Calculated properties

AlGaMnSe4 [I-4], at 600 K / r2SCAN+rVV10 / frequency below which heat is carried (50%): 38 cm-1 / frequency below which heat is carried (90%): 84 cm-1
(010) IrSiTe surface [P21/c], 6.3 Å film / HSEsol / surface electron affinity: 4.68 eV
ordered In0.6Al0.4P [I-4m2], -1% biaxial strain in the (001) plane / HSE06 / calculated band gap: 2.09 eV [measured: In0.6Al0.4P (alloy, P63mc): band gap 2.23 eV (nanostructure, 300 K, photoluminescence)]
Ti5Sb3 [P63/mcm], recoil-free γ-ray resonance absorption by antimony-121 / r²SCAN / isomer shift against InSb (Sb): 2.15 mm/s / quadrupole coupling (Sb): -3.75 mm/s / field gradient Vzz (Sb): 8.56 ×10²¹ V/m² / field gradient's asymmetry (Sb): 0.68
sodium bromide (100) [Fm-3m]/ScNiSb (110) [F-43m] interface / r2SCAN+rVV10 / work of separation: 0.496 J/m² / shortest distance across: 2.58 Å / interface dipole: -2.02 eV
wurtz-stannite copper zinc silicon sulfide, at 5 GPa / r2SCAN+D3(BJ)-ATM / mean electronic relative permittivity: 6.779 / long-wavelength refractive index (mean over directions): 2.604
ZnK2Si [Cmcm] / r²SCAN / bulk modulus: 19 GPa
copper hydroxyfluoride [P21/c] / r2SCAN+rVV10 / rms displacement at 298 K (H, a): 0.127 Å / rms displacement at 298 K (H, b): 0.158 Å / rms displacement at 298 K (H, c): 0.156 Å / rms displacement at 298 K (F, a): 0.106 Å / rms displacement at 298 K (F, b): 0.130 Å / rms displacement at 298 K (F, c): 0.108 Å
Pd2ThGe2 [I4/mmm] / r²SCAN / reflectance (450 nm): 38 % / reflectance (550 nm): 51 % / reflectance (633 nm): 50 % / reflectance (650 nm): 49 %
Rb2PtC2 (10-10) [P-3m1]/AlGaAs2 (100) [P-4m2] [zincblende (110)] interface / r2SCAN+rVV10 / work of separation: 0.29 J/m² / shortest distance across: 3.35 Å / interface dipole: -2.49 eV
VNi2Si [Pmc21] / MACE-MPA-0 (machine-learned potential) (remark: doubtful: it relaxed to a cell whose proportions differ from the given one's by over 8%) / volume: 11.5 Å³ per atom
Cd5Te4S [R3m], holes / r2SCAN+SOC (remark: The undoped crystal's own electrons and holes change the coefficient by 10 μV/K or more up to 10¹⁸ per cm³ at 600 K and up to 10¹⁹ at 900 K, and the second set's often at heavier doping and lower temperature too. Those values hang on the gap, and on giving electrons and holes the same relaxation time. r2SCAN usually makes a gap too narrow. HSE06 gives these bands a gap of 0.84 eV) / highest power factor over relaxation time (600 K): 10 ×10¹⁰ W/(m K² s) / highest power factor over relaxation time (900 K): 20 ×10¹⁰ W/(m K² s)